Experimental results

Q: What conventional cell volume has been measured for Mn5PbS6O24 (P-3, 108 atoms per cell, diffraction)?
A: 1382 Å³.

Q: What conventional cell volume has been measured for LiPPbO4 (Pna21, Z = 8, diffraction)?
A: 722.8 Å³.

Q: What conventional cell volume has been measured for ZrVSi (P4/nmm, Z = 2, diffraction)?
A: 98.47 Å³.

Task: give the experimental result for H4C6S3N4 (P21/c, 68 atoms per cell, 150 K, diffraction).
Answer: conventional cell volume 925.3 Å³